DFT results

Task: estimate the r2SCAN result for Ru2SrO6 [P-31m].
Answer: lattice constant a 5.266 Å, lattice constant c 5.117 Å, density 5.212 g/cm³, mean distance to the nearest neighbour 1.999 Å and mean distance from Ru to its 6 nearest neighbours 1.932 Å
As measured, Ru2SrO6 (P-31m) has a = 5.206, c = 5.235 Å (295 K, powder diffraction).

Task: estimate the r²SCAN+rVV10 shifted to the HSE06 gap result for LiTl2SnBr5 [Cmc21].
Answer: refractive index at 589 nm (along a) 2.37, refractive index at 589 nm (along b) 2.31 and refractive index at 589 nm (along c) 2.30

Q: What does HSE06 give for CuPd [C2/m] (at the lattice parameters of PdAu)?
A: The density of states within about 0.2 eV of the Fermi level is 0.250 states/eV per atom and the mean Fermi velocity is 8.456 10⁵ m/s.

Task: estimate the r2SCAN result for HfMgLi2O4 [P2/c].
Answer: bulk modulus 120 GPa

Q: What does r2SCAN give for Ni6MoSb [Pmm2]?
A: The states at Fermi level with spin-orbit coupling is 0.73 per eV per atom.

Q: What does PBEsol give for isoferroplatinum (Pt3Fe) (uniaxial strain ∥ [110]: +3%, transverse dimensions constant) (remark: not the ground state)?
A: The lowest optical phonon at the zone centre (negative if imaginary) is 90.57 cm⁻¹.

Q: What does r2SCAN give for GaCd2AgS4 [I-42m]?
A: The largest longitudinal e is 0.34 C/m², the largest longitudinal d is 6.3 pC/N, the largest shear d is 12.8 pC/N, the size of hydrostatic d is 0.0 pC/N, the largest longitudinal g is 74.9 mV m/N and the largest thickness coupling k2 is 1.4 %.

Task: estimate the r2SCAN result for Cd4Cu5Mg [P4/m].
Answer: ratio of the second-greatest to the greatest of the three principal plasma energies 1, share of sunlight that a flat surface absorbs 21 %, transmittance of daylight through a film 10 nm thick 40 %, plasmonic quality −ε1/ε2 at 633 nm 1.66, reflectance at 633 nm 72 % and contrast of the reflectance between polarisations at 633 nm 15 points

Q: What does r²SCAN+U give for GeWF6 [R-3]?
A: The electron mass (in the ab plane) is 14 m_e.

Task: estimate the r2SCAN result for NiFe7 [Fm-3m] (remark: not the ground state).
Answer: net magnetic moment 2.55 μB/atom

Task: estimate the r²SCAN+rVV10 shifted to the HSE06 gap result for SnZrSe3S [Pmn2_1].
Answer: refractive index at 589 nm (along a) 4.48, refractive index at 589 nm (along b) 3.64 and refractive index at 589 nm (along c) 3.03

Task: estimate the r²SCAN+rVV10 result for F-43m BeTe(110) on I-42d ZnGeAs2(110).
Answer: work of separation 1.35 J/m², shortest distance across 2.20 Å and interface dipole -0.17 eV

Q: What does r2SCAN give for Ga4Ir3Ni [I4/mmm]?
A: The nearest neighbours (Ir–Ga) is 2.56 Å and the nearest neighbours (Ni–Ga) is 2.60 Å.

Task: estimate the SevenNet-l3i5 (machine-learned potential) result for AlCo6Mn5 [Cmmm].
Answer: shear modulus (Hill average) 62.63 GPa, Young's modulus (Hill average) 145.7 GPa, Poisson's ratio (Hill average) 0.163, longitudinal speed of sound in a polycrystal 4.477 km/s, transverse speed of sound in a polycrystal 2.842 km/s and elastic Debye temperature 409.9 K

Task: estimate the r²SCAN+rVV10 result for PbGe2I6 [R-3m].
Answer: energy above hull 12 meV/atom, cohesive energy 2.65 eV/atom, density 5.47 g/cm³ and formation energy with spin-orbit coupling -0.402 eV/atom

Task: estimate the r²SCAN+rVV10 with HSE06 band edges result for cubic ErMg(100) deposited on tetragonal SrMoO4(001) (remark: this method failed a lab check: a barrier's change between two metals on one substrate; 4f levels left out).
Answer: electron barrier 0.57 eV and hole barrier 4.61 eV

Q: What does r²SCAN+SOC give for Mn2ScB6 [Immm]?
A: The orbital moments (spins along c, Sc) is -0.002 μB and the orbital moments (spins along a, Sc) is 0.000 μB.

Q: What does r²SCAN+U give for KNi3AlSi3O12H2 [P1]?
A: The quadrupole coupling size (Al) is 1.53 MHz and the highest NQR line (Al) is 0.458 MHz.

Q: What does r²SCAN+rVV10 give for Y4CO [P2/m]?
A: The plasma frequency is 2.55 eV, the rms Fermi velocity is 2.85 ×10⁵ m/s, the resistivity times mean free path is 22.3 ×10⁻¹⁶ Ω m², the lowest plasma frequency is 2.27 eV, the highest plasma frequency is 2.89 eV and the resistivity times mean free path along best axis is 18.1 ×10⁻¹⁶ Ω m².

Q: What does r²SCAN+rVV10 give for La3SbS2 [Immm]?
A: The shear modulus is 39.3 GPa, the Young's modulus is 100 GPa, the Poisson ratio is 0.27, the density is 5.87 g/cm³, the hydrostatic bulk modulus is 73.3 GPa and the universal anisotropy index is 2.0.

Task: estimate the r2SCAN result for RuScSr2O6 [C2/m].
Answer: bulk modulus 166 GPa

Q: What does HSE06+D3(BJ) give for HfSn4S8Se2 [C2/m]?
A: The calculated band gap is 1.25 eV.

Q: What does HSE06 give for InCdPS [R3m]?
A: The calculated band gap is 1.53 eV.

Q: What does r2SCAN give for SrGe4O9 [P321]?
A: The mean phonon frequency (Sr) is 98 cm-1, the mean phonon frequency (Ge) is 294 cm-1 and the mean phonon frequency (O) is 494 cm-1.

Task: estimate the r2SCAN result for SrCa6Rh [C2/c].
Answer: plasma frequency 2.54 eV, rms Fermi velocity 3.79 ×10⁵ m/s, resistivity times mean free path 30.4 ×10⁻¹⁶ Ω m², lowest plasma frequency 2.22 eV, highest plasma frequency 2.99 eV and resistivity times mean free path along best axis 22.8 ×10⁻¹⁶ Ω m²

Q: What does r2SCAN give for Li2GeO3 [Cmc21]?
A: The highest phonon frequency is 903 cm-1, the highest longitudinal phonon frequency at gamma is 903 cm-1, the mean phonon frequency is 421 cm-1, the Debye temperature of the mean phonon frequency is 808 K, the widest phonon gap is 67 cm-1 and the zero point energy is 78.3 meV/atom.

Task: estimate the r²SCAN+rVV10 result for Sn2TeS [R-3m] (remark: metallic, and in good metals electrons carry most of the heat).
Answer: bulk over shear modulus 1.68, longitudinal sound speed 3.98 km/s, transverse sound speed 2.29 km/s, mean sound speed 2.54 km/s, Debye temperature 250 K and minimum lattice thermal conductivity 0.52 W/(m K)

Q: What does r2SCAN give for IrRuMn6 [P4/m]?
A: The mean Bader charge (Mn) is 0.43 e, the mean Bader charge (Ru) is -1.03 e and the mean Bader charge (Ir) is -1.56 e.

Q: What does r2SCAN give for LiAlSi [F-43m]?
A: The largest longitudinal e is 0.55 C/m², the largest longitudinal d is 4.2 pC/N, the largest shear d is 7.3 pC/N, the size of hydrostatic d is 0.0 pC/N, the largest longitudinal g is 27.8 mV m/N and the largest thickness coupling k2 is 1.3 %.

Task: estimate the r²SCAN with HSE06 band edges result for a F-on-O antisite (F(O)) in WBa2O3F4 [Cc] (Wyck. 4a, frac. coords. 0.06 0.41 0.18).
Answer: unpaired electrons (charge +1) 0.00 and unpaired electrons (charge 0) 1

Q: What does r2SCAN give for Al4GaAu3Ca2 [P-4m2] (remark: metallic, and in good metals electrons carry most of the heat)?
A: The bulk over shear modulus is 3.34, the longitudinal sound speed is 4.09 km/s, the transverse sound speed is 1.89 km/s, the mean sound speed is 2.13 km/s, the Debye temperature is 234 K and the minimum lattice thermal conductivity is 0.60 W/(m K).

Task: estimate the r2SCAN result for SnCrV6 [Pm-3].
Answer: permittivity at 633 nm (ε1) -4.2 and permittivity at 633 nm (ε2) 31